First-principles data

silver(I) chloride (#194) by r²SCAN -> frequency of the highest optical mode at q = 0 neglecting LO–TO splitting 191 1/cm, relative contribution of the strongest band to the total infrared intensity 69 %, maximum IR mode intensity 146 km/mol per formula unit, volume-normalized sum of all IR mode intensities 4.96 km/mol per Å³, frequency ω of the phonon with the highest infrared intensity 119 1/cm [measured: AgCl (Fm-3m): highest zone-centre phonon 119 cm⁻¹ (25 K, far-infrared reflection)]
Mg2AgSn (P4/mmm) by r²SCAN -> mean Bader basin volume V_Bader of Mg 7.0 Å^3, mean Bader basin volume V_Bader of Ag 30.3 Å^3, mean Bader basin volume V_Bader of Sn 37.4 Å^3
BaLa₂Cr₂TiO₉ (#65) by r2SCAN+U -> Ba 5p electron count per atom (filled states) 5.9, occupied Ba 5p band center relative to the valence band maximum -11.30 eV, La 5d electron count per atom (filled states) 1.1, occupied La 5d band center relative to the valence band maximum -3.58 eV, La 4f electron count per atom (filled states) 0.2, occupied La 4f band center relative to the valence band maximum -2.54 eV
Ba₄Cu₃SnO₉ (#223) by r2SCAN+U -> maximum spin moment within an atomic sphere 0.57 μ_B, avg. spin splitting (VBM − 1 eV to VBM) 0.020 eV, splitting between spin-up and spin-down bands averaged over the bottom 1 eV of empty states 0.037 eV
MoIr2CuAl4 (P4mm) by PET-OMat-S (machine-learned potential) -> bulk modulus 175 GPa
Ca₃Sn₂N₂ (#139) by r²SCAN (remark: metallic, and in good metals electrons carry most of the heat) -> B/G ratio 1.42, longitudinal sound velocity 5.32 km s⁻¹, transverse acoustic velocity 3.21 km s⁻¹, average speed of sound 3.55 km s⁻¹, Debye temperature 389 K, κ_L,min 0.89 W/mK
B2 HfOs by r²SCAN -> stiffness matrix element C11 443 GPa, stiffness matrix element C12 134 GPa, stiffness matrix element C44 117 GPa
BiMgSe₂ (#166) by G0W0@r2SCAN -> G0W0 quasiparticle lifetime of electrons 2 eV above the Fermi level 5.1 fs, electron inelastic mean free path λ at 2 eV in the G0W0 approximation 4.3 nm, electron inelastic mean free path λ at 5 eV in the G0W0 approximation 2.7 nm, inelastic lifetime τ of 2 eV holes in the G0W0 approximation 1.3 fs, inelastic mean free path (IMFP) of 2 eV holes from G₀W₀ 0.8 nm
A-type lanthanum(III) oxide, nitrogen incorporated on the oxygen sublattice next to a missing lanthanum atom (N_{O}–v_{La}) by r²SCAN (remark: the host may rearrange around N_O–v_La(0)) -> metastable acceptor ionization energy (−/0) 2.05 eV
huntite-type CeFe₃(BO₃)₄ by HSE06 -> magnitude of the largest Fe magnetic moment within atomic spheres 4.07 μ_B, magnitude of the largest Ce magnetic moment within atomic spheres 0.94 μ_B
Mg₃CdO₄ (#31), neutral missing oxygen atom (v_{O}), 2a position, fractional coordinates 0, 0.2, 0.63, oxygen-rich environment by r²SCAN -> formation energy 5.05 eV
C₁₄H₈CuN₄S₂ (#15) by r2SCAN+rVV10 -> valence band effective density of states N_v at room temperature 4e+20 per cm³, spacing between the uppermost valence band and the next one of like spin 0.00 eV, depth of the opposite-spin valence-band top below the VBM 0.20 eV
hexagonal InGaO₃(10-12)/cubic LuN(100) interface by r2SCAN+rVV10 -> interface separation energy 1.91 J/m², shortest nearest-neighbour distance across the interface 2.11 Å, interface dipole (ID) 2.75 eV
K₂NaTaTe₄ (#121) by HSE06 -> computed band gap 1.71 eV
Li₂MoSiN₄ (#82) by r2SCAN shifted to the HSE06 gap -> refractive index extrapolated to infinite wavelength 2.37, high-frequency relative permittivity 5.63, refractive index at a wavelength of 589 nm 2.49, Δn(λ → ∞) 0.078, birefringence (λ = 589 nm) 0.085, Abbe's number 16
C₂₁H₁₈Si (#2) by r2SCAN+rVV10 -> cell volume per atom 9.8 A^3/atom